Simulation summary

We ran r2SCAN + SOC on orthorhombic AsMnV (Pnma) and found that its spin contribution to the magnetization is 0.26 T.
When IrPS (P21/c) is calculated with r2SCAN meta-GGA, the distance to the convex hull is 41 meV atom⁻¹, the E_coh is 5.33 eV atom⁻¹, the ρ_calc is 9.03 g/cc and the formation enthalpy with spin-orbit coupling is -0.835 eV atom⁻¹. Experimentally, IrPS (pyrite type) has a density of 9.4 g/cm³ (298 K, X-ray density).
When orthorhombic Cu₂Li₂SiTe₄ (Pnma) is calculated with r2SCAN meta-GGA, the average volume per atom is 24.5 Å³/atom.
We ran r2SCAN meta-GGA on triclinic La₂O₉W₂ (P1̄) and found that its occupation n_5d per La atom is 1.0, its barycentre of the filled part of the La 5d band referenced to the valence band edge Ev is -2.87 eV, its occupation n_4f per La atom is 0.2, its barycentre of the filled part of the La 4f band referenced to the valence band edge Ev is -1.80 eV, its occupation n_5d per W atom is 3.0 and its barycentre of the filled part of the W 5d band referenced to the valence band edge Ev is -4.16 eV.
When Sr3CaIrO6 (R-3c) is calculated with r2SCAN shifted to the HSE06 gap, the calculated optical absorption onset relative to Eg is 0.07 eV, the energy at which direct absorption first reaches 10 per micrometre is 1.48 eV, the coefficient of direct absorption for 589 nm light is 1.5 per μm and the ideal solar conversion efficiency of a 0.5 micron thick PV cell without phonon-assisted absorption is 20.1 %.
We ran vdW-DF-cx on cubic CeIn₃ (Pm3̄m) and found that its average volume per atom is 24.9 Å³/atom. In the lab, it shows a volume of 25.80 Å³/atom (diffraction).
When monoclinic BrGdS (P2₁/c) is calculated with r2SCAN+rVV10, the asymptotic Curie temperature is -7.2 K.
When monoclinic MoO₃ (Pc) (evaluated at temperature T = 300 K) is calculated with r2SCAN meta-GGA, the a-axis lattice thermal conductivity of a single 100 nm grain is 3.5 W m⁻¹ K⁻¹, the κL along b in a single 100 nm grain is 4.5 W m⁻¹ K⁻¹ and the c-axis lattice thermal conductivity of a single 100 nm grain is 4.1 W m⁻¹ K⁻¹.